Simulation summary

compound & symmetry & case & theory & remark & highest zone-center phonon frequency [cm-1] & measured \\
\hline
ScTe & P63/mmc & -0.8% biaxial strain in the (0001) plane & DFT-PBEsol & without LO-TO splitting & 234 & - \\
C$_2$Ga$_2$HfV$_3$ & P3m1 & - & DFT-PBEsol & without LO-TO splitting & 691 & - \\
AgAuI$_2$ & P6$_3$/mmc & lattice parameters set to KAuI$_2$ values & DFT-r2SCAN & without LO-TO splitting & 180 & - \\
Co3CuNi2 & P3m1 & - & MACE-MPA-0 (machine-learned potential) & without LO-TO splitting & 266 & - \\
BiI$_6$InRb$_2$ & R$\bar{3}$ & - & DFT-r2SCAN & without LO-TO splitting & 110 & - \\
Ca$_2$PdSn & P4/mmm & - & PET-OMAD-S (machine-learned potential) & without LO-TO splitting & 199 & - \\
CoCu$_3$ & R$\bar{3}$m & - & DFT-r2SCAN & without LO-TO splitting & 278 & - \\
Pd$_3$Rh & Pm$\bar{3}$m & lattice parameters set to Pd$_3$Ag values & MACE-MPA-0 (machine-learned potential) & without LO-TO splitting & 170 & - \\
ZrTiC2 & Pmmn & - & DFT-HSE06 & without LO-TO splitting & 691 & - \\
Mg$_{31}$NiO$_{32}$ & Pm$\bar{3}$m & - & r²SCAN+U & without LO-TO splitting & 631 & - \\
CdO$_3$V & Cmcm & - & DFT-PBEsol & without LO-TO splitting & 943 & - \\
CaF$_6$Pd & Fm$\bar{3}$m & +3% biaxial strain in (111), no Poisson relaxation & DFT-r2SCAN & without LO-TO splitting & 592 & - \\
CaAgMgSi2 & I-4m2 & - & DFT-r2SCAN & without LO-TO splitting & 458 & - \\
Bi$_2$O$_3$ & P$\bar{4}$2$_1$c & - & r²SCANh & without LO-TO splitting & 654 & - \\
hexagonal Zr$_4$GeCdC$_2$ & P-6m2 & - & PET-MAD-S 1.6 (machine-learned potential) & without LO-TO splitting & 565 & - \\
stannite-type Cu$_2$HgS$_4$Sn & - & -0.8% strain applied along the [100] axis & DFT-r2SCAN & without LO-TO splitting & 344 & - \\
Cu$_3$Fe$_5$ & R$\bar{3}$m & - & EAM (force field) & without LO-TO splitting & 274 & - \\
Ag$_2$Mn$_3$O$_{12}$V$_3$ & C2/c & - & r²SCAN+U & without LO-TO splitting & 873 & - \\
Rb2HgF4 & I4/mmm & - & DFT-r2SCAN & has imaginary modes; without LO-TO splitting & 379 & - \\
B$_3$N$_5$Sc$_2$ & I$\bar{4}$m2 & - & DFT-PBEsol & without LO-TO splitting & 1016 & - \\
InGa2AlSb4 & Amm2 & - & DFT (LDA) & without LO-TO splitting & 318 & - \\
ordered In$_{0.5}$Ga$_{0.5}$P$_{0.25}$Sb$_{0.75}$ & Cm & at 1.5 GPa & SevenNet-l3i5 (machine-learned potential) & without LO-TO splitting & 334 & - \\
ZrNiSi & P-62m & - & MACE-MPA-0 (machine-learned potential) & without LO-TO splitting & 372 & - \\
AlFeS$_7$Y$_3$ & P6$_3$ & - & DFT-r2SCAN & without LO-TO splitting & 484 & - \\
Ag$_4$Mg$_2$Sr & I4/mmm & - & DFT-PBEsol & without LO-TO splitting & 354 & - \\
MgCoO2 & P21/m & - & r²SCAN+U & without LO-TO splitting & 596 & - \\
P$_4$Sn$_3$ & P$\bar{4}$3m & - & PET-OMat-S (machine-learned potential) & without LO-TO splitting & 308 & - \\
rock-salt CaO & - & - & rev-vdW-DF2 & without LO-TO splitting & 277 & highest zone-centre phonon = 295 cm⁻¹ (infrared dielectric response) \\
MnPd$_8$ & I4/mmm & - & DFT-PBEsol & without LO-TO splitting & 211 & - \\
Sc2In2AlN5 & R3m & - & DFT-r2SCAN & without LO-TO splitting & 679 & - \\
Ga$_2$Zr & Cmcm & - & DFT-r2SCAN & without LO-TO splitting & 251 & - \\
CoNiB2 & Amm2 & - & DFT-PBEsol & without LO-TO splitting & 756 & - \\